SrCaSF₂ in I4mm (1 + 1 superlattice) was studied in r²SCAN+D4, where its volume equals 17.8 Å³ per atom.

Within r2SCAN, LiAuF₂ in R3̄m is found to have a volume of 11.9 Å³ per atom.

TiVW in P3m1 was studied in r2SCAN, where its volume equals 15.4 Å³ per atom.

Within r2SCAN, Fe14IrZn in Cmmm is found to have a volume of 12.1 Å³ per atom.

BaTiN₂ in P4/nmm was studied in r2SCAN, where its volume equals 16.0 Å³ per atom.

ZrIn₃ in I4/mmm was studied in r2SCAN, where its volume equals 22.3 Å³ per atom.

Within PBEsol, RhPS in P2₁3 is found to have a volume of 14.8 Å³ per atom.

Within r2SCAN, CsPt(SO₄)₂ in P1̄ is found to have a volume of 16.0 Å³ per atom.

W2Cr3Si in Amm2 was studied in HSE06, where its volume equals 12.9 Å³ per atom.

Ba3SrSn12 in Pmm2 was studied in r2SCAN, where its volume equals 32.0 Å³ per atom.

LaNi in Cmcm (no spin) was studied in r2SCAN, where its volume equals 22.7 Å³ per atom.

Within r2SCAN, Zr₄InN₂ in Cmcm is found to have a volume of 16.6 Å³ per atom.

AgCu₂VSe₄ in P4̄2m was studied in r2SCAN, where its volume equals 24.0 Å³ per atom.

Ti₂Mo₄Ga₃C₃ in C2/c was studied in r2SCAN, where its volume equals 13.3 Å³ per atom.

Within r²SCAN+D3(BJ), Be₂F₃I in Cm (+1.5% uniaxial strain along [010]) is found to have a volume of 18.8 Å³ per atom.

Within r²SCAN+U, MgMnTi(PO₄)₃ in Cc is found to have a volume of 12.0 Å³ per atom.

Within GFN1-xTB (tight binding), Al₄PAs₂Sb in I4̄2m (+3% uniaxial strain along [100]) is found to have a volume of 22.5 Å³ per atom.

NH₄In(C₂O₄)₂·2H₂O in P6₂22 was studied in r²SCAN+rVV10, where its volume equals 11.0 Å³ per atom.

Within HSE06+D3(BJ), CdPbSeTe in P3m1 (at 1.5 GPa) is found to have a volume of 30.4 Å³ per atom.

SrFeSbO₅ in P1̄ was studied in r²SCAN+U, where its volume equals 13.6 Å³ per atom.

Within r²SCAN+rVV10, C2H8N4O4Se in P-1 is found to have a volume of 9.3 Å³ per atom. Measurements on it find a volume of 9.86 Å³/atom (293 K, diffraction).

Ti3Al2Sn in Cmmm was studied in r2SCAN, where its volume equals 17.0 Å³ per atom.

Na₃Tm₃ZrS₈ in R3̄m was studied in r2SCAN, where its volume equals 23.0 Å³ per atom.

Within r²SCAN+D4, KAg₁₁V₄O₁₆ in Pbca is found to have a volume of 14.1 Å³ per atom.

Ca2PtZn in Amm2 was studied in r2SCAN, where its volume equals 24.4 Å³ per atom.

Ti2SnB3 in P-3m1 was studied in r2SCAN, where its volume equals 11.7 Å³ per atom.

Within optB86b-vdW, L-Mg₂NF is found to have a volume of 11.1 Å³ per atom. Experiment gives Mg2NF (I41/amd) a volume of 11.00 Å³/atom (diffraction).

TiSnPtSe6 in P312 (at 6 GPa) was studied in optB86b-vdW, where its volume equals 20.9 Å³ per atom.

ScTi₂Mn in P4/mmm was studied in r2SCAN, where its volume equals 18.6 Å³ per atom.

Within PET-OMat-S (machine-learned potential), Fe₂Co in P6̄m2 is found to have a volume of 10.1 Å³ per atom.

Within r²SCAN+rVV10, Li₂ThCl₈ in C2/m is found to have a volume of 29.2 Å³ per atom.

C13H9F2NO in P-1 was studied in r²SCAN+rVV10, where its volume equals 9.1 Å³ per atom.